Calculated properties

Task: estimate the r2SCAN+D4 result for ilmenite FeTiO3 [R-3].
Answer: ΔHf -2.60 eV/atom
In experiments on it, the formation enthalpy is -295.6 kcal/mol (ilmenite, 298 K).

Q: What does r2SCAN+U+rVV10 give for MnFeO3H [Pna21]?
A: The ΔHf is -1.66 eV/atom.

Task: estimate the r2SCAN meta-GGA result for Ir3Ru3V2 [P-6m2].
Answer: ΔHf -0.36 eV/atom

Task: estimate the r2SCAN meta-GGA result for In4MnPbS8 [R3m].
Answer: ΔHf -0.73 eV/atom

Q: What does r2SCAN+rVV10 give for C10H12N8S2Zn [C2/c]?
A: The ΔHf is -0.05 eV/atom.

Task: estimate the r2SCAN meta-GGA result for Nb4B2SnSe [P-6m2].
Answer: ΔHf -0.67 eV/atom

Task: estimate the DFT-LDA result for RbInO2 [R-3m] (remark: doubtful: it includes the strain energy of another functional's geometry).
Answer: ΔHf -1.81 eV/atom

Q: What does r2SCAN meta-GGA give for PtY4S2 [Cmcm]?
A: The ΔHf is -1.72 eV/atom.

Q: What does r2SCAN+rVV10 give for BaI2O6 [Cc]?
A: The ΔHf is -1.17 eV/atom.
In the lab, BaI2O6 (C2/c) shows a formation enthalpy of -1.183 eV/atom (compiled standard thermochemical table).

Task: estimate the r2SCAN-L result for Zr3SiC [Cmcm] (remark: doubtful: it includes the strain energy of another functional's geometry).
Answer: ΔHf -0.85 eV/atom

Task: estimate the r2SCAN+rVV10 result for CdSr2BaBr8 [P2/m].
Answer: ΔHf -2.03 eV/atom

Task: estimate the r2SCAN meta-GGA result for Ag3Ba4Te [Pm].
Answer: ΔHf -0.63 eV/atom

Task: estimate the HSE06 hybrid DFT result for PdRhV2 [P4/mmm].
Answer: ΔHf -0.37 eV/atom

Task: estimate the rev-vdW-DF2 result for AuAgCl4 [C2/m].
Answer: ΔHf -0.45 eV/atom

Task: estimate the r2SCAN meta-GGA result for BiTeCl [P63mc].
Answer: ΔHf -0.70 eV/atom
When it is measured, the formation enthalpy is -165 kJ/mol, or -0.571 eV per atom (at 298 K, from vapour pressures).

Q: What does r2SCAN meta-GGA give for TlTiO(PO4) [Pnna]?
A: The ΔHf is -2.56 eV/atom.